Calculated properties

LDA predicts that BaCaCuAl (R3m) has a density of states within about 0.2 eV of the Fermi energy of 0.885 states/eV per atom and a mean carrier speed at the Fermi energy of 2.964 10⁵ m/s.

HISS gives CuAuNiSn2 (P3m1) a V/N of 17.4 A^3/atom.

r2SCAN predicts that Cu5NiS4 (Pmmn) has a mean net atomic charge of Cu from Bader analysis of 0.56 e, a mean net atomic charge of Ni from Bader analysis of 0.66 e and a mean net atomic charge of S from Bader analysis of -0.86 e.

OFR2 predicts that Nb2VBi (P4/mmm) has a V/N of 18.3 A^3/atom.

r2SCAN predicts that cubic BAs (F-43m) (-1% uniaxial strain along [001]) has a lowest optical phonon frequency at Γ (imaginary shown as negative) of 703.3 cm^-1, a Tr(κL)/3 at 300 K of 1403 W/(m·K), a phonon thermal conductivity κph in the plane normal to c at 300 K of 1415 W/(m·K), a c-axis component of the lattice thermal conductivity tensor at 300 K of 1380 W/(m·K) and an average κL at 300 K (isotopically pure) of 1646 W/(m·K). Experimentally, unstrained BAs (F-43m) has a thermal conductivity of 1200 W/(m K) (300 K). Experimentally, unstrained BAs (cubic, F-43m) has a thermal conductivity of 1300 W/(m K). Experimentally, unstrained BAs (zincblende, F-43m) has a thermal conductivity of 1180 W/(m K) (single crystal, 298 K, isotopically pure 11B, highest of many spots, time-domain thermoreflectance).

r2SCAN+rVV10 predicts that KCeZnSe3 (Cmcm) has a me* of 15.00 mₑ.

r2SCAN predicts that Al2(CN2)3 (R-3c) has a shear modulus G of 58.4 GPa, an E of 149 GPa, a Poisson's ratio of 0.28, a theoretical density of 2.47 g/cm³, a modulus of hydrostatic compression of 95.2 GPa and an elastic anisotropy index Aᵁ of 3.3.

r2SCAN predicts that Ti2NbPt (Ama2) has an elastic stiffness constant C12 of 104 GPa, an elastic stiffness constant C13 of 105 GPa, an elastic stiffness constant C22 of 311 GPa, an elastic stiffness constant C23 of 158 GPa and an elastic stiffness constant C33 of 312 GPa.

r2SCAN predicts that Ti4NiCd4 (I4/mmm) has a V/N of 17.9 A^3/atom.

r2SCAN+rVV10 with HSE06 band edges gives Fm-3m ErSb (100) on I-42m Zr3GeO8 (001) (remark: this method failed a lab check: a barrier's change between two metals on one substrate; 4f levels left out) an n-type Schottky barrier of 1.36 eV and a p-type Schottky barrier of 4.35 eV.

r2SCAN gives CeNi2Al3 (P6/mmm) a shear modulus G of 77.5 GPa, an E of 190 GPa, a Poisson's ratio of 0.22, a theoretical density of 5.82 g/cm³, a modulus of hydrostatic compression of 114 GPa and an elastic anisotropy index Aᵁ of 0.06.

Boltzmann equation in r2SCAN, with Te's mass set to 72.6 predicts that Al2GeTe (I-42d) (temperature: 300, mass of: Te, mass: 72.6) has an average lattice thermal conductivity at 300 K (BTE, r2SCAN) with the atomic mass of one element changed of 24.02 W/(m·K), a maximum directional κL at 300 K from the r2SCAN phonon Boltzmann transport equation with one element's mass modified of 24.65 W/(m·K), a minimum over directions of the lattice thermal conductivity κl at 300 K from r2SCAN Boltzmann transport with mass substitution on one element of 22.75 W/(m·K), a lattice thermal conductivity anisotropy κ_max/κ_min at 300 K with one element's mass changed (BTE, r2SCAN) of 1.08, a mean phonon thermal conductivity of the isotopically pure crystal at 300 K from the Boltzmann transport equation in r2SCAN, with the mass of one element altered of 25.32 W/(m·K) and an average phonon linewidth-to-frequency ratio at 300 K from the r2SCAN Boltzmann transport equation with the mass of one element modified of 0.60 %.